First-principles data

With GGA-PBEsol, we obtain for AsKLiRb in F-43m a volume of 32 Å³ per atom.
With GGA-PBEsol, we obtain for AuCaGa in Imm2 a volume of 21 Å³ per atom. Experimentally, AuCaGa (Pnma) has a volume of 21.31 Å³/atom (diffraction).
With r²SCAN, we obtain for Dy4Ge6Rh7 in Im-3m a volume of 17 Å³ per atom.
Calculations on CoSi3Th in I4mm with r²SCAN yield a volume of 16 Å³ per atom.
Calculations on PTe3Zr3 in P2_1/m with r2SCAN+rVV10 yield a volume of 25 Å³ per atom.
With r²SCAN, we obtain for AsHgLiO4 in I-4 a volume of 15 Å³ per atom.
With r2SCAN+rVV10, we obtain for Bi2Sb2Te in R-3m a volume of 32 Å³ per atom.
Calculations on a random alloy of CrxTa1−xB2 (x = 0.75) in P6/mmm with r²SCAN yield a volume of 8 Å³ per atom.